DFT results

| compound | space group | functional | remark | result |
|---|---|---|---|---|
| Cu1 Ge1 Tm1 | P63/mmc | hybrid DFT (HSE06) | - | undoped conductivity over relaxation time (300 K) 190 ×10¹⁸ per Ω m s; undoped conductivity over relaxation time (600 K) 190 ×10¹⁸ per Ω m s; undoped conductivity over relaxation time (900 K) 190 ×10¹⁸ per Ω m s |
| NdYbS3 | Cmcm | DFT (r2SCAN) | Two compounds that might be among its lowest competing phases, NdYb3S6 (from the Materials Project, space group P2_1/m, with 20 atoms in its primitive cell) and Nd4Yb11S22 (structure by analogy, space group C2/m, with 37 atoms in its primitive cell), went uncalculated, so the energy above the hull may be too low; One structure of this formula that might lie lower, NdYbS3 (structure by analogy, space group P2_1/m, with 40 atoms in its primitive cell), went uncalculated, so the energy above the hull may be too low | energy above hull 19 meV/atom |
| Cu2 Mg1 S8 Sn3 | R-3m | r2SCAN + SOC | The undoped crystal's own electrons and holes change the coefficient by 10 μV/K or more up to 10¹⁸ per cm³ at 600 K and up to 10¹⁹ at 900 K, and the second set's often at heavier doping and lower temperature too. Those values, of which some even have their sign reversed, hang on the gap, and on giving electrons and holes the same relaxation time. r2SCAN usually makes a gap too narrow. HSE06 gives these bands a gap of 1.40 eV | undoped conductivity over relaxation time (600 K) 0.0072 ×10¹⁸ per Ω m s; undoped conductivity over relaxation time (900 K) 0.17 ×10¹⁸ per Ω m s |
| Mn1 Se2 Zn1 | I-42d | Meep, on r2SCAN with the gap of HSE06 | - | wire-grid extinction ratio at 193 nm 37.9 dB; wire-grid transmittance at 193 nm 27 % |
| B3 In1 O6 | R-3 | DFT (r2SCAN) | - | formation energy -2.34 eV/atom |
| Sr2InAlSe5 | Cmc21 | r2SCAN+rVV10 shifted to the HSE06 gap | - | theoretical onset above band gap 0.12 eV; onset of direct absorption at 10 per μm 2.95 eV; direct absorption at 589 nm 0.00 per μm; efficiency of an ideal solar cell 0.5 μm thick by direct absorption 16.0 % |
| gadolinium dioxycarbonate | Cmcm | DFT (r2SCAN) | - | net magnetic moment 0.00 μB/atom |
| Cu2 Mg1 Ti1 | Fm-3m | hybrid DFT (HSE06) | - | formation energy -0.04 eV/atom |